DFT results

crystal  symmetry  theory  remark  result  expt.
AgCrO4  P-1  HSE  -  calculated lowest direct bandgap 1.90 eV; calculated density 3.84 g/cm3; formation energy ΔE_cp relative to the most competing phases 166 meV per atom  -
NaBaTbWO6  F-43m  HSE  4f levels left out  calculated lowest direct bandgap 3.94 eV; calculated energy gap including spin-orbit interaction 3.87 eV; calculated E_g^dir (with SOC) 3.88 eV  -
PrVO4  I41/amd  GW (G0W0@r²SCAN)  4f levels left out  calculated lowest direct bandgap 5.27 eV; quasiparticle weight at the valence band maximum 0.75; quasiparticle weight at the conduction band minimum 0.77  band gap 3.06 eV (optical absorption)
LiGdS2  I41/amd  r²SCAN  -  calculated lowest direct bandgap 2.46 eV  -
C22H18O6  C2  r²SCAN+rVV10  -  calculated lowest direct bandgap 2.30 eV  -
anti-bixbyite Be3N2  -  HSE  -  calculated lowest direct bandgap 4.57 eV; calculated energy gap including spin-orbit interaction 4.56 eV  Be3N2 (Ia-3): band gap 3.8 eV (film, ellipsometry)
Cs2CdNp3S8  Cm  HSE  -  calculated lowest direct bandgap 2.33 eV  -
LaAg3O6  C2/m  HSE  -  calculated lowest direct bandgap 2.03 eV  -
RbOH  P21/m  HSE  -  calculated lowest direct bandgap 5.00 eV; calculated energy gap including spin-orbit interaction 4.93 eV  -
KTiS2  R3m  HSE  -  calculated lowest direct bandgap 1.87 eV  -
alpha-BiNbO4  -  HSE  -  calculated lowest direct bandgap 4.46 eV; calculated energy gap including spin-orbit interaction 4.10 eV; calculated E_g^dir (with SOC) 4.23 eV  optical gap 3.08 eV (at an unstated temperature, by diffuse reflectance, on a polycrystal); BiNbO4 (P-1): band gap 3.36 eV (powder, diffuse reflectance)
Cd2Sc3SbS8  R-3m  HSE  -  calculated lowest direct bandgap 2.05 eV; calculated density 3.81 g/cm3; formation energy ΔE_cp relative to the most competing phases 20 meV per atom  -
AgAuIn2S4  I-42m  HSE  -  calculated lowest direct bandgap 0.78 eV; calculated energy gap including spin-orbit interaction 0.69 eV; calculated E_g^dir (with SOC) 0.69 eV  -
AgGa5Te8  P-42m  HSE  -  calculated lowest direct bandgap 1.08 eV; calculated energy gap including spin-orbit interaction 0.83 eV; calculated E_g^dir (with SOC) 0.89 eV  -
Zn(H2PO2)2  Pmma  HSE  -  calculated lowest direct bandgap 5.95 eV; calculated energy gap including spin-orbit interaction 5.76 eV  -
scheelite LiYF4  -  r²SCAN  -  calculated lowest direct bandgap 8.96 eV  band gap 10.48 eV
SrBi2O6  P-31m  HSE  -  calculated lowest direct bandgap 2.91 eV; calculated energy gap including spin-orbit interaction 2.81 eV; calculated E_g^dir (with SOC) 2.94 eV  optical gap 2.0 eV (diffuse reflectance)
Y3CuSiS7  P63  HSE  -  calculated lowest direct bandgap 2.98 eV  -
Rb2NaTmCl6  Fm-3m  HSE  4f levels left out  calculated lowest direct bandgap 6.56 eV  -
Rb3Pr2PmO6  C2/m  HSE  4f levels left out  calculated lowest direct bandgap 4.86 eV  -
In2S3  Fddd  r²SCAN  -  calculated lowest direct bandgap 1.47 eV  In2S3 (β, I41/amd): smallest direct gap 2.03 eV (300 K, optical)
Ba2CoTaO6  I4/mmm  HSE  -  calculated lowest direct bandgap 2.63 eV; calculated energy gap including spin-orbit interaction 2.55 eV  -
mullite-type Bi2Fe4O9  -  BLYP  -  calculated lowest direct bandgap 0.59 eV  Bi2Fe4O9 (Pbam): smallest direct gap 2.8 eV (film, optical)
NaTl2F7  R-3m  HSE  -  calculated lowest direct bandgap 4.12 eV; calculated energy gap including spin-orbit interaction 3.58 eV; calculated E_g^dir (with SOC) 4.11 eV  -